DFT-PBEsol gives Al3N2As (P3m1) a lowest optical phonon frequency at Γ (imaginary shown as negative) of 44.59 cm-1.
DFT-PBEsol gives cubic BAs (F-43m) (+1.6% uniaxial strain along [110]) a lowest optical phonon frequency at Γ (imaginary shown as negative) of 674.2 cm-1.
PET-OMat-S (machine-learned potential) predicts that PtTaSi (P63mc) has a lowest optical phonon frequency at Γ (imaginary shown as negative) of 87.66 cm-1.
DFT-PBEsol predicts that MgCu2B2 (I4/mmm) has a lowest optical phonon frequency at Γ (imaginary shown as negative) of 148.3 cm-1, a basal-plane resistivity due to electron-phonon scattering at room temperature of 16.83 uOhm cm, a c-axis electron-phonon resistivity at room temperature of 15.22 uOhm cm, a total EPC strength λ of 0.576 and an average distance an electron travels between collisions at room temperature of 7.616 nm.
DFT (r2SCAN) predicts that CaSrNI (R-3m) has a lowest optical phonon frequency at Γ (imaginary shown as negative) of 49.27 cm-1.
DFT (r2SCAN) gives Sr3BaO4 (Pm-3m) (pressure: 8 GPa) a lowest optical phonon frequency at Γ (imaginary shown as negative) of 69.55 cm-1.
GFN1-xTB (tight binding) gives AlIn2P2As (I-4m2) ((001) in-plane biaxial strain of +0.8%) a lowest optical phonon frequency at Γ (imaginary shown as negative) of 33.14 cm-1.
DFT-PBEsol predicts that SnSbSe (Pmn21) has a lowest optical phonon frequency at Γ (imaginary shown as negative) of 17.38 cm-1.
DFT-PBEsol gives ZnSrSi2N4 (I-4) a lowest optical phonon frequency at Γ (imaginary shown as negative) of 142.5 cm-1, a one-third of the trace of the high-frequency dielectric tensor of 5.746, a direction-averaged lattice contribution to the thermal conductivity at room temperature of 2.593 W/(m·K), a lattice thermal conductivity perpendicular to the c axis at room temperature of 2.878 W/(m·K), a c-axis lattice thermal conductivity at room temperature of 2.022 W/(m·K) and a Tr(κL)/3 at room temperature with zero isotopic mass variance of 2.607 W/(m·K).
hybrid DFT (HSE06) gives NiSi (Immm) (remark: doubtful: it relaxed to a cell whose proportions differ from the given one's by over 8%) a lowest optical phonon frequency at Γ (imaginary shown as negative) of 49.81 cm-1.
HISS predicts that GaSb (P42/mnm) has a lowest optical phonon frequency at Γ (imaginary shown as negative) of 17.12 cm-1.
PET-OMat-S (machine-learned potential) predicts that Zn2Ca3Ba (P4mm) has a lowest optical phonon frequency at Γ (imaginary shown as negative) of 41.85 cm-1.
DFT (LDA) predicts that 2H-CrS2 has a lowest optical phonon frequency at Γ (imaginary shown as negative) of 23.24 cm-1.
r2SCAN+D3(BJ) gives Pt2ZrS5Se (P3m1) a lowest optical phonon frequency at Γ (imaginary shown as negative) of 27.95 cm-1.
DFT (r2SCAN) gives Nb2CaO6 (C2/m) ((001) in-plane biaxial strain of +0.5%) a lowest optical phonon frequency at Γ (imaginary shown as negative) of 140.1 cm-1, a one-third of the trace of the high-frequency dielectric tensor of 3.959 and an orientationally averaged refractive index in the long-wavelength limit of 1.990. In the lab, unstrained Nb2CaO6 (Pbcn) shows a refractive index of 2.19 (along c, immersion in S-Se melts).
BLYP predicts that AgMgBa (P-6m2) has a lowest optical phonon frequency at Γ (imaginary shown as negative) of 65.53 cm-1.